Computed values

Zr4AuIn3 [P4/mmm], point defect Au_In^0 (site 1 of 2), 32-atom cell
functional: HSE
DOS within ~0.4 eV of EF: 0.557 states/eV per atom

3C-GaP, Zn_Ga–V_P pair
functional: r²SCAN
remark: v_P can rearrange into a lower defect
pairing energy (positive if bound) for Zn_Ga^- + V_P^3+ -> (Zn_Ga-V_P)^2+: 1.38 eV
pairing energy (positive if bound) for Zn_Ga^- + V_P^+ -> (Zn_Ga-V_P)^0: 0.80 eV
pairing energy (positive if bound) for Zn_Ga^- + V_P^0 -> (Zn_Ga-V_P)^-: 0.58 eV
pairing energy (positive if bound) for Zn_Ga^- + V_P^- -> (Zn_Ga-V_P)^2-: -0.06 eV

Cu3CdAs4 [I-42m]
functional: r²SCAN+rVV10
E_form: 0.2 eV/atom

K2Pb4Si8O21 [P-1]
functional: r²SCAN
E_hull: 0.0 meV/atom
cohesive energy: 5.73 eV/atom
calculated density: 4.62 g/cm3
formation enthalpy with spin-orbit coupling: -2.552 eV/atom

KLi2IrH6 [P-3m1]
functional: r²SCAN
E_form: -0.5 eV/atom

In2B3N5 [I-4m2], at 2 GPa
functional: r²SCAN+D3(BJ)
remark: without LO-TO splitting
highest Γ-point phonon frequency: 1058 cm⁻¹

EuCo2P2 [I4/mmm]
functional: r²SCAN
E_form: -0.9 eV/atom

Ti2MgZnGa2 [P-3m1], 2 + 2 superlattice
functional: PET-MAD-S 1.6 (machine-learned potential)
volume: 16 Å³ per atom

stannite-type Cu2HgSiTe4, +1% biaxial strain in the (110) plane
functional: PET-MAD-S 1.6+D3(BJ) (machine-learned potential)
remark: without LO-TO splitting
highest Γ-point phonon frequency: 344 cm⁻¹

Ag2InGaS4 [I-4], point defect F_S
functional: HSE
trap level Et − Ev (+/-): 1.62 eV
trap depth Ec − Et (+/-): 0.21 eV

PtAuAl4 [P4/mmm]
functional: r²SCAN
L* value: 92
CIELAB red-green coordinate a*: -12
CIELAB yellow-blue coordinate b*: 50
C*ab: 52

Sr3Fe2OsO9 [P-3m1], 189Os Mössbauer resonance
functional: r²SCAN
osmium isomer shift δIS (rel. to Ir-189 source): -1.00 mm/s

tetragonal TlInSe2(110) on a hexagonal ScAl3C3(0001) substrate
functional: r²SCAN+rVV10
work of separation: 1.38 J/m²
minimum distance across the interface d_min: 2.64 Å

wurtzite GaSb [P6_3mc]
functional: HSE
calculated energy band gap: 0.7 eV
experimental value: GaSb (P63mc): band gap = 0.84 eV (nanostructure, monochromated valence EELS onset)

BN [P-6m2]
functional: r²SCAN+rVV10
ratio of bulk to shear moduli (K/G): 1.44
longitudinal speed of sound: 11.0 km s⁻¹
transverse sound velocity: 6.58 km s⁻¹
Debye-averaged speed of sound: 7.28 km s⁻¹
characteristic Debye temperature Θ: 1049 K
κ_min: 3.1 W/(m K)
experimental value: BN (zinc blende, F-43m): transverse speed of sound = 11.2 km/s (orientational average, inelastic X-ray scattering); BN (zincblende, F-43m): longitudinal speed of sound = 16420 m/s (orientational average, from measured elastic moduli), Debye temperature = 1700 K (derived from infrared spectrum, infrared spectroscopy)

Ca2CoCuN [P4/mmm]
functional: r²SCAN
ρλ figure of merit along the worst transport axis: 20.5 ×10⁻¹⁶ Ω m²

orthorhombic perovskite-structured LaScO3(010)–TiN(001) interface
functional: r²SCAN+rVV10
interfacial spacing d: 2.15 Å

Ti6C4Sb [Cmcm]
functional: r²SCAN
titanium 3d density of states at the Fermi energy per eV per titanium atom: 0.44
carbon 2p density of states at the Fermi energy per eV per carbon atom: 0.049
antimony 5s density of states at the Fermi energy per eV per antimony atom: 0.004
antimony 5p density of states at the Fermi energy per eV per antimony atom: 0.14

CePdP [P6_3/mmc]
functional: GGA-PBEsol
volume: 19 Å³ per atom

InGaZnO4 [R3m], +2% biaxial strain in the (0001) plane
functional: GGA-PBEsol
minimum optical phonon frequency ω_min at the Γ point (imaginary modes negative): 89.16 cm⁻¹
average κL at 300 K: 16.10 W/(m K)
phonon thermal conductivity perpendicular to the c-axis at 300 K: 16.88 W/(m K)
κph ∥ c at 300 K: 14.53 W/(m K)
average lattice thermal conductivity of the isotopically pure crystal at 300 K: 16.32 W/(m K)

Rb4Cd3Br10 [I4/mmm]
functional: r²SCAN+rVV10
mn* parallel to the (001) plane: 0.26 m_e
me* along c: 2.4 m_e

TiSiC2 [P-4m2], at 15 GPa
functional: HSE
calculated Eg (direct): 1.514 eV

SnSiTe3 [P2_1/c]
functional: HSE
calculated energy band gap: 1.5 eV

Zn2Al3 [C2/m]
functional: r²SCAN
C_abs/V of a small sphere in water (400–700 nm): 3.1 μm²/μm³
C_abs/V of a small sphere in water (700–1350 nm): 0.91 μm²/μm³